First-principles data

At the hybrid DFT (HSE06) level, the N_{S}–Ta_{Mo} pair in 2H-MoS2 [P6_3/mmc, no. 194] shows a spin magnetic moment in the 0 charge state of 0 Bohr magnetons, a spin magnetic moment in the -1 charge state of 1 Bohr magnetons and a spin magnetic moment in the -2 charge state of 0 Bohr magnetons.

According to DFT (PBEsol), In2BNAs2 [Cm, no. 8] (in the In2BNP2 lattice) has a lowest optical phonon frequency at Γ (imaginary shown as negative) of 27.93 cm^-1.

According to DFT-LDA, UAs [P6_3/mmc, no. 194] (initially NiAs-type) has a total energy with respect to the Pm-3m structure of 47.19 meV per atom, a Poisson's ratio from the Hill-averaged bulk and shear moduli of 0.292, a vL (polycrystal) of 3.650 km/s, a polycrystalline transverse sound velocity of 1.980 km/s and a Debye temperature derived from elastic moduli of 232.2 K.

According to HSE06+BSE, CsRbZnFeH6 [P3m1] has an energy of the lowest optically active exciton of 3.127 eV.

At the hybrid DFT (HSE06) level, CsPbBr3 [Cmcm, no. 63] (+2.4% (010) biaxial strain) shows a computed direct band gap of 3.599 eV.

At the DFT (r2SCAN) level, Mg4Ti3VN8 [R-3m, no. 166] shows a heat of formation of -1.45 eV/atom.

According to DD-RSH-CAM, V_{Br} in K2(OH)Br [P2_1/m, no. 11] has an E(+1/0) - E_VBM of 5.88 eV, an E_CBM - E(+1/0) of 1.84 eV, an E(0/-1) - E_VBM of 7.15 eV and an E_CBM - E(0/-1) of 0.57 eV.

According to DFT (r2SCAN), Sr2Ag3Al5 [Ibam, no. 72] has a free-carrier plasma energy without interband screening of 4.29 eV, a lowest plasmon frequency of 11.90 eV, a −ε′/ε″ (633 nm) of 0.60, a solar absorptance of an opaque sample of 33 %, a visible light transmission (VLT) through a 10 nm film of 35 % and a hyperbolic spectral bandwidth Δ(ħω) of 0.00 eV.

At the hybrid DFT (HSE06) level, CeGdSbI2 [P3m1, no. 156] shows a computed energy gap of 0.00 eV.

At the DFT (r2SCAN) level, LaCoS3 [Pnma, no. 62] shows a C11 of 137 GPa, a C12 of 58.1 GPa, a C13 of 83.6 GPa, a C22 of 203 GPa, a C23 of 58.3 GPa and a C33 of 143 GPa.

At the PBEsol+DMFT level, Ni3IrPt4 [I4/mmm, no. 139] shows a computed energy gap of 0.00 eV.

According to r2SCAN+rVV10 with HSE06 band edges, cubic HfPdSn (110) covered by tetragonal TiAl3 (001) (remark: this method failed a lab check: a barrier's change between two metals on one substrate) has an Ec − EF at the interface of 0.17 eV and an EF − Ev at the interface of 0.42 eV.

According to Boltzmann equation in r2SCAN+rVV10, LiSi3As3 [Pbam, no. 55] (temperature: 300) has a r2SCAN BTE lattice thermal conductivity at 300 K, averaged over x, y and z of 8.90 W m⁻¹ K⁻¹, a lowest directional κL at 300 K (r2SCAN+vdW) of 1.65 W m⁻¹ K⁻¹, a lattice thermal conductivity anisotropy κ_max/κ_min at 300 K (dispersion-corrected r2SCAN) of 12.4, a r2SCAN+vdW average phonon linewidth-to-frequency ratio at 300 K of 1.8 % and a proportion of κL due to wave-like phonon tunnelling at 300 K (Boltzmann equation, r2SCAN) of 1.66 %.

According to DFT (r2SCAN), ZrAgAuZn [F-43m, no. 216] has a DOS(EF) (with SOC) of 0.41 per eV per atom.

At the DFT (r2SCAN) level, Hf10NiSnSb4 [I422] shows a heat of formation of -0.52 eV/atom.

According to MS2, B20 PtAl has a lattice parameter a of 4.862 Å. Measurements on it find a = 4.863 Å (FeSi type, powder XRD with LaB6 standard).

At the r2SCAN+U level, AgMnAs2O7 [C2] shows a Néel transition temperature of 18 K, a magnetic transition temperature (MFA) of 24 K, a Weiss temperature θW of 17 K, a bandwidth of spin-wave excitations of 5.7 meV, a maximum spin wave speed c_max of 0.79 km/s and a lowest magnon propagation speed of 0.54 km/s.

At the DFT (r2SCAN) level, A15 Ti3Ir shows an energy required to separate the solid into free neutral atoms of 5.91 eV/atom.

At the DFT (r2SCAN) level, K3NaTc2O8 [C2/m, no. 12] shows an electron occupation of the 3p subshell per potassium atom of 6.0, a mean energy of the filled potassium 3p states measured from the valence band edge of -14.41 eV, an electron occupation of the 4d subshell per technetium atom of 4.5, a mean energy of the filled technetium 4d states measured from the valence band edge of -6.76 eV, an electron occupation of the 2p subshell per oxygen atom of 4.8 and a mean energy of the filled oxygen 2p states measured from the valence band edge of -4.90 eV.

At the r2SCAN+SOC level, SrVO(PO4) [C2/c, no. 15] shows a spin-only saturation magnetization μ₀M_s of 0.24 T.

At the r2SCAN shifted to the HSE06 gap level, Gd(SeO3)Cl [Pnma, no. 62] shows a na(589 nm) of 1.75, a RI at 589 nm (along b) of 1.79 and a c-axis refractive index at 589 nm of 1.85.

According to DFT (r2SCAN), Au4Ag [C2/m, no. 12] has a heat of formation of -0.05 eV/atom.

At the r2SCAN+SOC level, p-type carriers in GaAl4Sb5 [Imm2, no. 44] (remark: The undoped crystal's own electrons and holes change the coefficient by 10 μV/K or more up to 10¹⁸ per cm³ at 900 K, and the second set's often at heavier doping and lower temperature too. Those values hang on the gap, and on giving electrons and holes the same relaxation time. r2SCAN usually makes a gap too narrow. HSE06 gives these bands a gap of 1.38 eV) shows a Seebeck coefficient S at T = 600 K and doping concentration 1e+18 cm⁻³ of 524 μV/K, a Seebeck coefficient S at T = 600 K and doping concentration 1e+19 cm⁻³ of 328 μV/K, a Seebeck coefficient S at T = 600 K and doping concentration 1e+20 cm⁻³ of 154 μV/K and a Seebeck coefficient S at T = 600 K and doping concentration 1e+21 cm⁻³ of 54 μV/K.

According to r2SCAN+U, FeInVF6 [C2, no. 5] has a net magnetization of 0.00 μ_B/atom.

According to r2SCAN+rVV10, MoMnRu6 [P-6m2, no. 187] has a heat of formation of -0.01 eV/atom.

At the r2SCAN+rVV10 level, cubic SrTe (100)/cubic RbBr (100), lattice match 2 shows a work of separation W_sep of 0.212 J/m², a shortest distance across the interface of 3.36 Å and an interfacial dipole of 0.461 eV.

At the r2SCAN+rVV10 level, neutral V_{Cu} in CuInTe2 [I-42d, no. 122] (Cu-rich limit) shows an energy of formation with atoms fixed at their unrelaxed positions of 0.29 eV.

At the r2SCAN+D3(BJ) level, Ag2IrCl6 [R-3, no. 148] shows a lattice parameter a of 6.579 Å, a c of 16.08 Å, a calculated density of 5.128 g/cm^3 and an average distance from each atom to its closest neighbor of 2.410 Å.

At the r2SCAN+rVV10 level, C12H16Cu3N16O2 [C2/m, no. 12] shows a Vzz(O) of -19.4 ×10²¹ V/m², an EFG asymmetry (O) of 0.75, an absolute value of eQV_zz/h at the oxygen nucleus of 12.0 MHz and a highest ν_NQR(O) of 3.30 MHz.

At the r2SCAN+rVV10 level, ZrCl3 [C2/m, no. 12] shows an electron effective mass m* of 3.10 m0.

At the DFT (r2SCAN) level, Ba2Mg4P2SbAs [I4mm, no. 107] shows a directionally averaged hole effective mass (harmonic mean) of 0.516 m0.

According to r2SCAN+rVV10, Pb4CdTe5 [I4/mmm, no. 139] has a computed minimum vertical gap between the valence and conduction bands of 1.13 eV and a computed band-gap energy (incl. SOC) of 0.27 eV.